crystal & symmetry & case & method & remark & highest-frequency Γ mode without LO–TO splitting [cm⁻¹] & measured \\
\hline
tetragonal BiAlSeCl₄ & #82 & - & r2SCAN+rVV10 & without LO-TO splitting & 520 & - \\
CsRb2LiF4 & Imm2 & - & PBE0 & without LO-TO splitting & 361 & - \\
hexagonal CuScSn & #186 & on the lattice of CuTiSn & HSE06 & without LO-TO splitting & 343 & - \\
ZrRuFeSi & F-43m & - & SevenNet-0 (machine-learned potential) & without LO-TO splitting & 268 & - \\
BaSr2ZrAl2O9 & P-3m1 & +1% biaxial strain in the (0001) plane, other dimensions held & PET-OMat-S (machine-learned potential) & without LO-TO splitting & 726 & - \\
tetragonal RbNbO₃ & #99 & - & r2SCAN & without LO-TO splitting & 854 & - \\
tetragonal Nb₃Zn₂In & #123 & - & PBEsol & without LO-TO splitting & 245 & - \\
alpha-Pt₂Si & - & -1.2% biaxial strain in the (100) plane & HSE06 & without LO-TO splitting & 342 & - \\
hexagonal Sr₆GaN₅ & #193 & - & r2SCAN & without LO-TO splitting & 646 & - \\
3R-CaSi₂ & #166 & - & r2SCAN & without LO-TO splitting & 424 & CaSi2 (layered Zintl phase, R-3m): highest zone-centre phonon = 415 cm⁻¹ (powder, Raman spectroscopy) \\
YHfPt2 & P4/mmm & - & MACE-MPA-0 (machine-learned potential) & without LO-TO splitting & 142 & - \\
rhombohedral Ba₄Se₃ & #166 & - & r2SCAN & without LO-TO splitting & 139 & - \\
tetragonal VBBiO & #129 & - & SevenNet-0 (machine-learned potential) & without LO-TO splitting & 590 & - \\
orthorhombic NbTiSi₄ & #38 & - & PBEsol & without LO-TO splitting & 455 & - \\
VPd3 & P63/mmc & - & PBEsol & without LO-TO splitting & 246 & - \\
Cd4Te3Se & P-43m & - & r2SCAN+rVV10 & without LO-TO splitting & 168 & - \\
GaZr2(PO4)3 & R-3c & - & r2SCAN & has imaginary modes; without LO-TO splitting & 1213 & - \\
trigonal Ru₃Ag₂Ni₇ & #156 & - & SevenNet-0 (machine-learned potential) & without LO-TO splitting & 307 & - \\
tetragonal Ag₂ZrF₆ & #136 & - & r2SCAN & has imaginary modes; without LO-TO splitting & 577 & - \\
tetragonal Y₂GeWO₈ & #82 & - & r2SCAN & without LO-TO splitting & 911 & - \\
tetragonal PdAuZn & #107 & +2.25% biaxial strain in the (001) plane, other dimensions held & PBEsol & without LO-TO splitting & 182 & - \\
tetragonal HfTiO₄ & #119 & - & r2SCAN & has imaginary modes; without LO-TO splitting & 684 & - \\
orthorhombic K₂PrBr₅ & #62 & - & r2SCAN+rVV10 & without LO-TO splitting & 180 & - \\
trigonal WMo₃Te₂Se₂S₄ & #156 & - & r2SCAN+rVV10 & without LO-TO splitting & 450 & - \\